Measurements on KCdSb (P4/nmm) find a thermal conductivity of 0.82 W/(m K) (polycrystal, 300 K, less the electrons' part).
Q: What does r²SCAN+rVV10 give for KCdSb in P4/nmm (at 300 K)?
A: The lattice heat conductivity is 1.7 W/(m·K), the κL (isotopically pure) is 1.7 W/(m·K), the lattice thermal conductivity including grain-boundary scattering (100 nm grains) is 1.3 W/(m·K), the thermal diffusivity due to phonons is 1.3 mm²/s, the volumetric specific heat at constant volume is 1.29 MJ/(m³ K) and the anharmonic phonon linewidth as a percentage of phonon frequency (weighted by heat capacity) is 2.7.

Task: estimate the HSE06 hybrid DFT result for the titanium molybdenum silicide TiMoSi in Ima2, orthorhombic.
Answer: longitudinal wave speed cL in a polycrystal 7.477 km/s, transverse elastic wave velocity in the polycrystal 4.217 km/s and θD^el 571.1 K

Q: What does r²SCAN+rVV10 with HSE06 band edges give for a Bi atom occupying a S lattice site in 2H-tungsten disulphide in P6₃/mmc, hexagonal (at the defect's most favorable μ limit)?
A: The E_form (EF at midgap) is 1.37 eV.

Task: estimate the an optimally tuned hybrid (PBE-based) result for CaBeO2 in P3121.
Answer: calculated Eg,dir − Eg,fund (OT hybrid functional) 0.20 eV, tuned short-range exact-exchange mixing parameter 32.2 % and mean-square spread of the Wannier orbital chosen for optimal tuning 1.05 Å²